Calculated properties

HfTaNbAu (space group F-43m) / PBEsol+DMFT / electronic specific heat coefficient C_el/T: 8.748 mJ/(mol K²)
Sc4NiRu3 (space group P4/mmm, No. 123) / r2SCAN / energy above hull (E_hull): 0.0 meV/atom / atomisation energy per atom: 5.54 eV/atom / electronic density of states at the Fermi level N(E_F): 0.43 per eV per atom / γ_bare: 8.08 mJ/(mol K²) / crystal density: 6.98 g/cm^3
MnPt5Se (space group P4/mmm) / r2SCAN / energy above hull (E_hull): 144 meV/atom / atomisation energy per atom: 5.16 eV/atom / electronic density of states at the Fermi level N(E_F): 0.35 per eV per atom / γ_bare: 5.74 mJ/(mol K²) / crystal density: 16.2 g/cm^3 / formation energy per atom including spin-orbit coupling: -0.237 eV/atom
hexagonal VB2, spin-orbit: if heavy / r2SCAN with the coupling to phonons / Sommerfeld constant from r2SCAN with any spin-orbit coupling correction included: 3.79 mJ/(mol K²) [expt.: Sommerfeld coefficient = 3.99 mJ/(mol K²) (from the heat capacity, on a strongly textured, nearly single-crystalline sample)]
MgY3N (space group Pm-3m) / PBEsol / min. optical phonon freq. at Γ (imag. as negative): 118.2 cm-1 / direction-averaged CLTE at 300 K: 8.964 ×10⁻⁶ K⁻¹ / thermodynamic Grüneisen parameter γ_th at 300 K: 1.184 / C_P(T = 300 K): 119.20 J/(mol K) / entropy at 298.15 K: 159.90 J/(mol K)
Pd5AgAs2 (space group Immm, No. 71) / r2SCAN / energy above hull (E_hull): 60 meV/atom / atomisation energy per atom: 3.91 eV/atom / electronic density of states at the Fermi level N(E_F): 0.43 per eV per atom / γ_bare: 8.16 mJ/(mol K²) / crystal density: 9.89 g/cm^3
a-(Al2O3)0.82(Y2O3)0.18 / r2SCAN+rVV10 (remark: a learned potential made the glass) / vibrational entropy at 300 K: 1.76 k_B per atom / phonon zero-point energy: 85.8 meV/atom
Ti3VGa2 (space group Cmmm, No. 65) / r2SCAN / energy above hull (E_hull): 36 meV/atom / atomisation energy per atom: 4.48 eV/atom / electronic density of states at the Fermi level N(E_F): 0.69 per eV per atom / γ_bare: 9.72 mJ/(mol K²) / crystal density: 5.92 g/cm^3
La3PdSi3 (space group C2/m, No. 12) / r2SCAN / energy above hull (E_hull): 9 meV/atom / atomisation energy per atom: 5.16 eV/atom / electronic density of states at the Fermi level N(E_F): 0.31 per eV per atom / γ_bare: 5.04 mJ/(mol K²) / crystal density: 5.89 g/cm^3
Zr2Fe2Ga (space group C2/m, No. 12) / PBEsol+DMFT / electronic specific heat coefficient C_el/T: 14.210 mJ/(mol K²)
PtCu2Au (space group Cmmm, No. 65) / r2SCAN / energy above hull (E_hull): 0.0 meV/atom / atomisation energy per atom: 4.36 eV/atom / electronic density of states at the Fermi level N(E_F): 0.29 per eV per atom / γ_bare: 2.68 mJ/(mol K²) / crystal density: 15.47 g/cm^3 / formation energy per atom including spin-orbit coupling: -0.133 eV/atom
Cu13CrSi3S16 (space group P-43n) / r2SCAN / energy above hull (E_hull): 0.0 meV/atom / atomisation energy per atom: 4.03 eV/atom / electronic density of states at the Fermi level N(E_F): 0.40 per eV per atom / γ_bare: 31.0 mJ/(mol K²) / crystal density: 4.34 g/cm^3